Computed values

Formula	Symmetry	System	Theory	Remark	Result	experimental value
orthorhombic CuCoSnS4	Imma	-	hybrid DFT (HSE06)	-	theoretical smallest direct gap 1.39 eV; bandgap calculated with spin–orbit coupling (SOC) 1.39 eV; theoretical lowest direct bandgap including spin-orbit interaction 1.39 eV	-
C2H9GeNO	Pnma	-	r²SCAN+rVV10	-	shortest H–C bond length 1.09 Å; shortest N–C bond length 1.45 Å; shortest N–O bond length 1.45 Å; shortest H–Ge bond length 1.52 Å	-
Ba2Cu2NiF12	P-1	at 600 K	r²SCAN+U	-	phonon thermal conductivity 1.2 W/(m K); phonon thermal conductivity of the isotopically pure crystal 1.2 W/(m K); lattice thermal conductivity including grain-boundary scattering (100 nm grains) 1.1 W/(m K); phonon thermal diffusivity 0.38 mm²/s; CV 3.02 MJ/(m³ K); heat-capacity-weighted anharmonic phonon linewidth as a percentage of frequency 6.7	-
monoclinic CsTlTe	C2/m	-	r²SCAN+rVV10	-	conduction-band effective mass 0.46 m₀	-
tetragonal ditungsten boride (W2B)	I4/mcm	[001] axis strained by -2.25%, remaining dimensions unchanged	MS-PBEl	-	theoretical energy band gap 0.00 eV	unstrained W2B (I4/mcm): band gap = 0 eV (a metal, no gap)
rhombohedral HgIn4As4Se	R3m	for T = 300 K	r²SCAN+rVV10	-	50% thermal conductivity accumulation frequency 51 1/cm; 90% thermal conductivity accumulation frequency 99 1/cm	-
hexagonal Co6In2SnSb	P-6m2	-	PET-OMat-S (machine-learned potential)	-	lowest optical phonon frequency at Γ (imaginary shown as negative) 34.04 1/cm	-
orthorhombic InMoO4(010)	Cmmm	O-terminated, with InMoO2 beneath	r²SCAN+U	-	surface energy σ 0.70 J m⁻²	-
tetragonal K2BaPuF8	I-4m2	-	r²SCAN shifted to the HSE06 gap	-	n(0) 1.49; ε_inf 2.22; refractive index at 589 nm 1.50; optical anisotropy Δn in the long-wavelength limit 0.009; double refraction for 589 nm light 0.009; Abbe value 74	-
tetragonal RuPt	P4/mmm	under +2.25% shear between [001] and [100]	rSCAN	-	DOS within ~0.2 eV of EF 1.327 states/eV per atom; average vF 4.896 10⁵ m/s	-
monoclinic Ga5Al3GeO14(20-3)	C2/m	-	DFT (r2SCAN)	-	surface energy σ 1.31 J m⁻²	-
Ag3Sn2Ge3P6	I-43m	O on P's site	r²SCAN with HSE06 band edges	-	E(0/-1) - E_VBM 0.02 eV; E_CBM - E(0/-1) 0.48 eV	-
monoclinic Te2Se(001)	P2/c	-	DFT (r2SCAN)	-	surface energy σ 0.07 J m⁻²	-
monoclinic Rb2In2As3	C2/m	-	r²SCAN+rVV10	-	atomic volume 31.0 Å³ per atom	-
Ba2Cu4Te4O11Cl4	P-1	-	DFT (r2SCAN)	-	n-type DOS effective mass 7.7 m₀; effective density of states in the conduction band at room temperature 5.4e+20 per cm³; separation between the lowest conduction band and the next one of the same spin 0.00 eV; mh* 36 m₀; hole DOS effective mass 12 m₀; effective DOS Nv (T = 300 K) 9.9e+20 per cm³	-
Cu6GeNbS8	P63mc	at 600 K	DFT (r2SCAN)	metallic, and in good metals electrons carry most of the heat; the lattice part leaves out scattering by electrons, so may be too high	grain-interior phonon thermal conductivity parallel to a at 100 nm grain size 1.4 W/(m K); grain-interior phonon thermal conductivity parallel to b at 100 nm grain size 1.4 W/(m K); lattice contribution to the thermal conductivity along c within one grain of size 100 nm 1.3 W/(m K)	-
orthorhombic Sr2Cu3O5	Cmmm	-	PBEsol+DMFT	-	largest screened d-shell local moment in the paramagnetic phase 0.335 μ_B; maximum equal-time d-shell moment 0.906 μ_B; m*/m_band 3.058	-
rhombohedral TlHCl2	R-3m	-	BEEF-vdW	-	formation energy from the elements -0.83 eV/atom	-
cubic Sc2O3	Ia-3	-	BLYP	-	static relative permittivity 18.8	static permittivity = 14
Ni2.25Pd0.75B	Pnma	configurationally random alloy	DFT (r2SCAN)	-	mixing enthalpy 66.3 meV/atom; mixing enthalpy interaction parameter 0.471 eV per shared site; crystallographic density Dx 9.16 g/cm^3; excess volume relative to Vegard's law 1.2 %	-
triclinic CuZn2(PO4)2	P-1	-	DFT (r2SCAN)	-	theoretical energy band gap 1.77 eV	-
trigonal Ca2In6Sn	P-3m1	-	DFT (r2SCAN)	-	reflectance trough wavelength 520 nm; reflectance at the dip minimum 67 %	-
monoclinic C2HAg2ClN2S2	P21/c	-	hybrid DFT (HSE06)	-	theoretical smallest direct gap 3.24 eV; bandgap calculated with spin–orbit coupling (SOC) 3.20 eV	-
ordered Hf0.5Zr0.5O2	Cmmm	+1% equibiaxial strain in (100)	DFT-PBEsol	-	lowest optical phonon frequency at Γ (imaginary shown as negative) 106.7 1/cm; lattice thermal conductivity at room temperature, averaged over x, y and z 15.49 W/(m K); mean κ_lat of the monoisotopic crystal at room temperature 15.62 W/(m K)	-